DFT results

formula, symmetry, system, theory, remark, result, experimental value
C7H12AgNO3S, C2, -, HSE06, -, calculated band gap energy E_g of the free-standing monolayer 4.61 eV, -
Ga3AlN4, Pm, point defect N_Al, r²SCAN with HSE06 band edges, -, unpaired electron number in the q = +2 state 0.00; unpaired electron number in the q = +1 state 1; unpaired electron number in the q = 0 state 0.00; unpaired electron number in the q = -1 state 1; unpaired electron number in the q = -2 state 0.00, -
La3Cu3Si, C2/m, -, r²SCAN, -, Si 3p electron count per atom (filled states) 3.2; centre of gravity of the occupied Si 3p states with respect to the Fermi energy -2.30 eV, -
Sr8Cu7Pd, Amm2, closely spaced dopants, BEEF-vdW, doubtful: it includes the strain energy of another functional's geometry, defect–defect interaction energy (negative if attractive) 0.174 eV, -
Al5As4Sb, I-4m2, -, PBEsol, -, lowest optical-branch frequency at the BZ center (negative for an imaginary mode) 57.44 cm^-1, -
MoS2 on PdSe2, -, -, r²SCAN+rVV10, -, binding energy per unit area 15.87 meV/Å^2; interlayer spacing 3.293 Å; interface dipole potential step 0.055 eV, -
InNb6Te8, P-3, -, r²SCAN, -, ρ 7.57 g cm⁻³; signed distance to the hull of all other phases (positive above) 22 meV per atom; cohesive energy (E_coh) 4.44 eV atom⁻¹; DOS at the Fermi level 0.35 per eV per atom, -
Y5Nb2O12, P-1, (012) slab, r²SCAN, may be polar, surface formation energy 1.15 J/m², -
87R-silicon carbide, -, +2.4% biaxial strain parallel to (0001), PET-OMAD-S+D3(BJ) (machine-learned potential), -, strain-induced change in total energy 20.48 meV per atom; average of the two in-plane principal stresses (tension taken as positive) 12.81 GPa, -
Ti3O3N2, Cmcm, -, r²SCAN, -, constant-volume specific heat capacity at 298 K 0.653 J g⁻¹ K⁻¹, -
O3-NaCoO2, R-3m, -2% biaxial strain in the (0001) plane, PBEsol, -, lowest optical-branch frequency at the BZ center (negative for an imaginary mode) 200.4 cm^-1; Tr(κ_L)/3 at 300 K 39.96 W/mK; lattice contribution to the thermal conductivity normal to the c axis at 300 K 52.72 W/mK; κ_ph ∥ c at 300 K 14.44 W/mK; isotropic average of the lattice thermal conductivity tensor at 300 K in the absence of isotopic disorder 39.98 W/mK, "unstrained NaCoO2 (R-3m): thermal conductivity = 37 W/(m K) (in the basal plane, 300 K)"
Na2SnGeBr6, R3, -, HSE06, -, calculated E_g (direct) 3.18 eV; calculated E_gap with SO coupling 3.01 eV; calculated smallest direct gap including spin–orbit coupling (SOC) 3.01 eV, -
KZnScTe3, Cmcm, -, r²SCAN, -, net magnetization 0.00 μ_B/atom, -
ZnBeSiO4, I-4, (112) slab, r²SCAN, -, surface formation energy 1.37 J/m², -
NbWMo4, Cmmm, -, r²SCAN, -, Nb-site V_zz 0.52 ×10²¹ V/m²; quadrupole asymmetry parameter for niobium 0.49; Nb quadrupolar coupling constant C_Q (absolute value) 3.99 MHz; highest Nb NQR frequency 0.652 MHz; W-site V_zz 2.57 ×10²¹ V/m²; quadrupole asymmetry parameter for tungsten 0.40, -
Mg2InSbN4, Pmn21, at 600 K, r²SCAN, -, frequency below which phonons contribute 50% of κ_L 68 cm^-1; frequency below which phonons contribute 90% of κ_L 162 cm^-1, -